First-principles data

r²SCAN+rVV10 shifted to the HSE06 gap run on Cs1 La1 S1 Se1 (space group R3m) finished: direct-transition absorption onset at α = 1 × 10⁴ cm⁻¹ = 3.35 eV, computed E_onset − Eg = 0.32 eV, direct-transition absorption onset at α = 10 × 10⁴ cm⁻¹ = 3.52 eV, direct optical absorption coefficient α at λ = 589 nm = 0.00 per μm, ideal solar cell efficiency η (thickness L = 0.5 μm, direct absorption) = 1.7 %
r2SCAN meta-GGA run on Al4 Mn1 (space group Cm) finished: mean Bader effective charge QB of Mn = -2.21 e, mean Bader effective charge QB of Al = 0.55 e
Boltzmann equation in r²SCAN+U run on NaCuO2 (space group C2/m), temperature: 300 finished: average lattice thermal conductivity at room temperature from the Boltzmann transport equation with r2SCAN+U = 18.51 W/m-K, smallest eigenvalue of the κ_lat tensor (r2SCAN+U, T = 300 K) = 5.88 W/m-K, lattice thermal conductivity anisotropy κ_max/κ_min at room temperature (r2SCAN+U) = 6.8, mode-averaged phonon linewidth normalized by frequency at room temperature in r2SCAN with a Hubbard U correction = 1.8 %, κC/(κP + κC) at room temperature (r2SCAN+U phonon BTE) = 1.15 %
r2SCAN meta-GGA run on Hf2 Lu2 O7 (space group C2/m) finished: shear modulus G = 29 GPa, Young's modulus E = 82 GPa
phonons at Γ and the response to a field (r²SCAN+rVV10) run on Ge1 Pt1 Se1 (space group Pca2_1), temperature: 300, carriers: electrons, doping: 19 finished: εs (AMSET input) = 23.9, effective phonon energy for polar optical scattering = 26 meV
r2SCAN meta-GGA run on LaAg (space group Pnma) finished: real part of the dielectric constant at a wavelength of 633 nm = -8.2, imaginary part of the dielectric constant at a wavelength of 633 nm = 12
HSE06 hybrid DFT run on orthorhombic ZnSiN2 (space group Pna2_1), point defect Pd_Si, 1/8 substitution finished: computed largest Eg near the Fermi energy = 1.668 eV, computed HOMO-LUMO gap = 1.380 eV, net spin magnetic moment per cell = 2 μB, highest spin magnetic moment among all atomic sites = 0.691 μB
r²SCAN+U+rVV10 run on Br6 Cs2 Na1 V1 (space group Fm-3m) finished: energy above hull (E_hull) = 2 meV per atom, density ρ = 4.29 g/cm³
an independent-particle absorption spectrum (r²SCAN+U) run on Mg3 Mo2 O7 (space group Cc) finished: theoretical maximum solar cell efficiency for a film 100 nm thick = 18.8 %
HSE06 hybrid DFT run on ordered Ga0.8Al0.2P0.6As0.4 (space group R3m), (11-20) face, 7.8 Å thick film finished: conduction band minimum below the vacuum level = 3.92 eV
HSE06 hybrid DFT run on ericlaxmanite (Cu4O(AsO4)2) finished: computed Eg^dir = 3.78 eV
r2SCAN meta-GGA run on O2 Po1 Y2 (space group I4/mmm) finished: shortest Y–O bond length = 2.25 Å, shortest Y–Po bond length = 3.50 Å
r2SCAN meta-GGA run on Co2 Cu1 Ir1 Zr8 (space group C222) finished: DOS at EF = 1.01 per eV per atom
r²SCAN+U run on KNiAsF6 (space group P3) finished: Curie–Weiss θ = -0.56 K
r2SCAN meta-GGA run on BeZnSi2As4 (space group C2) finished: hole eff. mass (directional harmonic avg.) = 0.235 m0, total energy with respect to the I-4-ordered phase = 0.218 meV per atom
DFT (PBEsol) run on pyrite-type PbO2, biaxial ε∥ = +0.5%, (001) plane finished: mean atomic volume = 13.0 Å^3/atom; vs lab value: unstrained PbO2 (P42/mnm): volume = 13.88 Å³/atom (diffraction)